monoclinic NiCuAl4 [C2/m] by HSE (remark: doubtful: it includes the strain energy of another functional's geometry) => energy of formation -0.21 eV per atom
monoclinic CsRb2Ir3O6 [Cm] by HSE => lowest optical phonon at the zone centre (negative if imaginary) 73.23 cm⁻¹
trigonal K2NaTa3O9 [P-3m1], (0001) in-plane biaxial strain of -1.6% by GGA-PBEsol => theoretical smallest direct gap 2.422 eV
rutile HfO2 [P42/mnm], Sc on Hf's site by r2SCAN with HSE06 band edges (remark: further charges may be stable) => emission width at 300 K (electron capture at charge 0) 0.68 eV
orthorhombic Ba2GaBiSb [Pmmn] by r2SCAN+rVV10 => unscreened plasma energy of free electrons 3.12 eV, least unscreened plasma energy over polarisations 0.97 eV, lowest plasmon 10.14 eV, sunlight absorbed by an opaque piece 61 %, daylight through a 10 nm film 43 %, width of hyperbolic range 0.72 eV
VWPt4 [P4/mmm] by r²SCAN (remark: The state that began with all its spins parallel has lost its moments, and lies 68 meV per spin above this order in r2SCAN, which is far less than parallel spins do in the model. So its spins don't follow the model, and none of these values can be relied on) => mean field temperature 694 K, Curie Weiss temperature -936 K, magnon bandwidth 286 meV
CsYCdBr6 [P312] by r2SCAN+rVV10 => distance to the next valence band 0.00 eV
tetragonal Zr6MoAg [I4/mmm] by r²SCAN => absorption of a small sphere in water (400 to 700 nm) 13 μm²/μm³, absorption of a small sphere in water (700 to 1350 nm) 4.0 μm²/μm³
rhombohedral PdGeTe3 [R-3m] by r2SCAN+rVV10 => net moment 0.00 μB per atom
1T-tantalum disulfide [P-3m1] by rVV10 => lowest optical phonon at the zone centre (negative if imaginary) 205.0 cm⁻¹
monoclinic C16H12Cu2HgI4N2S [C2/c] by r2SCAN with spin–orbit coupling => valence spin splitting 0.00 meV, valence spin splitting coefficient α 0.00 eV Å, conduction spin splitting 0.00 meV, conduction spin splitting coefficient α 0.00 eV Å
monoclinic UH8C14O6 [C2/m] by r2SCAN+rVV10 => layer thickness between outermost nuclei 3.32 Å, layer spacing in the crystal 4.25 Å, shortest contact between layers 2.33 Å
trigonal Pb2CdBeS4 [P3m1], lattice fixed to that of Pb2CdBeSe4 by r²SCAN => hole mass (harmonic mean over directions) 1.951 m_e
zincblende cadmium selenide, n-type carriers by PBEsol on HSE06 bands => highest phonon energy 25 meV
tetragonal Ba2LaZn2TaO8 [P4/mmm] by r²SCAN => quadrupole coupling size (La) 23.3 MHz, highest NQR line (La) 4.98 MHz, field gradient Vzz (Zn) 9.08 ×10²¹ V/m², field gradient's asymmetry (Zn) 0.00, quadrupole coupling size (Zn) 26.8 MHz, highest NQR line (Zn) 8.04 MHz
monoclinic MgIBr [C2/m] by r2SCAN+rVV10 shifted to the HSE06 gap => onset of direct absorption at 1 per μm 4.91 eV, theoretical onset above band gap 0.21 eV, onset of direct absorption at 10 per μm 5.57 eV, direct absorption at 589 nm 0.00 per μm, efficiency of an ideal solar cell 0.5 μm thick by direct absorption 0.0 %
CuFeO(PO4) [Pnma] by r2SCAN+U => rms displacement at 298 K (P, a) 0.068 Å, rms displacement at 298 K (P, b) 0.062 Å, rms displacement at 298 K (P, c) 0.058 Å, rms displacement at 298 K (O, a) 0.091 Å, rms displacement at 298 K (O, b) 0.090 Å, rms displacement at 298 K (O, c) 0.079 Å
zircon scandium vanadate, zinc dopant on a vanadium site, 1-in-6 replacement by HSE => theoretical widest gap near the Fermi level 2.031 eV, theoretical gap between filled and empty levels 0.000 eV, net spin moment of the cell 3 μB, largest spin moment on one atom 0.617 μB [experiment: undoped ScVO4 (I41/amd): optical gap = 3.49 eV (77 K, lowest band of the luminescence excitation spectrum)]
orthorhombic La2PdCuSi4 [Amm2] by HSE => theoretical band gap 0.00 eV
tetragonal Ba4Zr3O10 [I4/mmm], oxygen-site vacancy, Wyckoff site 4e at 0, 0, 0.07, growth conditions giving the lowest defect formation energy by r2SCAN with HSE06 band edges (remark: further charges may be stable) => formation energy with Fermi level at valence band top (charge +2) -6.61 eV, formation energy with Fermi level at valence band top (charge +1) -3.08 eV, formation energy with Fermi level at valence band top (charge 0) 1.29 eV
hexagonal Sr5InGa5 [P-6m2] by r²SCAN => unscreened plasma energy of free electrons 2.58 eV, least unscreened plasma energy over polarisations 2.51 eV, lowest plasmon 11.21 eV, plasmonic quality −ε1/ε2 at 633 nm 0.12, sunlight absorbed by an opaque piece 44 %, daylight through a 10 nm film 27 %
SrAu4In2Al [R-3m] by r²SCAN => interband ε2 (3 eV) 8.1, interband ε2 (5 eV) 3.3
cubic CuTa4Te4Se4 [F-43m] by r²SCAN => electrons per atom (filled shells, Te 5p) 4.4, band centre from the Fermi level (filled shells, Te 5p) -2.62 eV, electrons per atom (filled shells, Se 4p) 4.3, band centre from the Fermi level (filled shells, Se 4p) -3.50 eV
tetragonal Ca5PdAg4 [P4/mmm] by rev-vdW-DF2 (remark: doubtful: it includes the strain energy of another functional's geometry) => energy of formation -0.42 eV per atom